Simulation summary

Formula	Symmetry	Case	Functional	Remark	Result	measured
rhombohedral InSbTe3	R3m, No. 160	-	r2SCAN+rVV10	-	vibrational free energy at 50 K 15 meV per atom; vibrational free energy at 100 K 7 meV per atom; vibrational free energy at 200 K -26 meV per atom; vibrational free energy at 298 K -70 meV per atom; vibrational free energy at 600 K -250 meV per atom; vibrational free energy at 1000 K -549 meV per atom	-
tetragonal Sr8Al	I4/mmm, No. 139	-	r²SCAN	-	ΔH_f 0.05 eV/atom	-
orthorhombic La2MgIn3	Fmmm, No. 69	-	r²SCAN	-	Mg-site V_zz 1.94 ×10²¹ V/m²; Mg quadrupolar asymmetry parameter η_Q 0.04; modulus of the magnesium nuclear quadrupole coupling e²Qq/h 9.33 MHz; frequency of the uppermost Mg NQR line 2.80 MHz	-
Ca3Ag2Zn	Cmmm	-	r²SCAN	-	ε_1 at 633 nm -4.7; imaginary permittivity ε″ at 633 nm 6.7	-
orthorhombic RbLaZnSe3	Cmcm, No. 63	-	r2SCAN+rVV10	-	m_e* 0.36 m0	-
MnRh2Al	Fm-3m	-	HSE	without LO-TO splitting	highest Γ-point phonon frequency 289 cm^-1	-
orthorhombic ordered Ba0.375Sr0.5Ca0.125	Immm, No. 71	-	r²SCAN	-	plasma energy ħω_p 1.60 eV; RMS Fermi velocity 3.18 ×10⁵ m/s; resistivity–mean free path product (ρλ) 67.1 ×10⁻¹⁶ Ω m²; minimum plasma frequency 1.35 eV; maximum Drude plasma frequency 2.00 eV; ρ × λ (best axis) 45.2 ×10⁻¹⁶ Ω m²	-
trigonal InGeTe3	P-31m, No. 162	-	HSE06 + SOC	-	intrinsic conductivity per unit relaxation time (σ/τ) at T = 600 K 0.0025 ×10¹⁸ per Ω m s; intrinsic conductivity per unit relaxation time (σ/τ) at T = 900 K 0.067 ×10¹⁸ per Ω m s	-
tetragonal Hf6CoCu	I4/mmm, No. 139	-	r²SCAN	-	total magnetic moment per atom 0.00 μB per atom	-
MoO2(HPO4)·H2O	P21/m	-	GW (G0W0 from r2SCAN)	-	calculated band gap 6.00 eV	-
monoclinic Sc5Pt	C2/m, No. 12	-	r²SCAN	-	plasma energy ħω_p 2.76 eV; RMS Fermi velocity 2.86 ×10⁵ m/s; resistivity–mean free path product (ρλ) 20.4 ×10⁻¹⁶ Ω m²; minimum plasma frequency 2.12 eV; maximum Drude plasma frequency 3.42 eV; ρ × λ (best axis) 14.3 ×10⁻¹⁶ Ω m²	-
monoclinic V2O5	C2/c, No. 15	at the lattice parameters of Ta2O5	sX-LDA	-	calculated band gap 2.39 eV	unstrained V2O5 (orthorhombic layered (Pmmn)): optical gap 2.3 eV (single crystal, 300 K, transmission EELS)
orthorhombic Hf3Cr2In3	Immm, No. 71	antiferromagnetic order between adjacent (001) planes	r²SCAN	-	electronic density of states near the Fermi level (within about 0.4 eV) 0.695 states/eV per atom; largest local spin magnetic moment μ_spin 2.596 Bohr magnetons	-
rhombohedral B6P	R-3m, No. 166	evaluated at temperature T = 300 K	r²SCAN	-	lattice thermal conductivity along the a axis within a single 100 nm grain 48 W m-1 K-1; κ_L ∥ b (within one 100 nm grain) 48 W m-1 K-1; c-axis lattice thermal conductivity of a single 100 nm grain 42 W m-1 K-1	-
LiAgCu2Br4	I-42m	-	r2SCAN+rVV10	-	Cu-site V_zz 0.79 ×10²¹ V/m²; Cu quadrupolar asymmetry parameter η_Q 0.00; modulus of the copper nuclear quadrupole coupling e²Qq/h 4.22 MHz; frequency of the uppermost Cu NQR line 2.11 MHz; Br-site V_zz -9.08 ×10²¹ V/m²; Br quadrupolar asymmetry parameter η_Q 0.58	-
monoclinic Ti5Ta2Nb5	C2/m, No. 12	-	r²SCAN	-	calculated E_g^SOC 0.00 eV	-
Ce2Pd2Pb	P4/mbm	-	r²SCAN	-	calculated band gap 0.00 eV	-
cobalt-zirconium-phosphorus glass (76 at.% Co, 7 at.% Zr and 17 at.% P)	-	-	r²SCAN	a learned potential made the glass	mass density 8.047 g/cc; energy of formation ΔE_f -0.184 eV/atom	-
orthorhombic Rb2MoO4	Pnma, No. 62	-	r²SCAN	has imaginary modes	largest imaginary phonon frequency -37 cm^-1; max. phonon frequency 919 cm^-1; maximum longitudinal phonon frequency at the Gamma point 919 cm^-1	-
orthorhombic ZnPt2In	Pmm2, No. 25	-	GGA-PBEsol	-	calculated band gap 0.00 eV	-
SrInRuO5	C2/c	-	r2SCAN+rVV10	-	ρ 5.49 g/cc; energy relative to the most stable decomposition products 58 meV per atom; cohesive energy of the solid 5.12 eV/atom	-
triclinic Sr3Co3N5	P-1, No. 2	-	r²SCAN	-	mean atoms-in-molecules (AIM) charge on Sr 1.45 e; mean atoms-in-molecules (AIM) charge on Co 1.02 e; mean atoms-in-molecules (AIM) charge on N -1.48 e	-
tetragonal ZrIr2Li	P4/mmm, No. 123	-	HSE	doubtful	average band velocity magnitude at E_F 5.404 10⁵ m/s	-
hexagonal Tb3CoGaS7	P63, No. 173	-	r2SCAN shifted to the HSE06 gap	-	ε_∞ 6.43; direct absorption coefficient at 589 nm 0.43 per μm; ideal solar conversion efficiency of a 0.5 micron thick PV cell without phonon-assisted absorption 19.3 %	-